DFT results

At the DFT-PBE level, alpha-cesium chloride shows a static permittivity of 10. In experiments on it, the static permittivity is 7.2.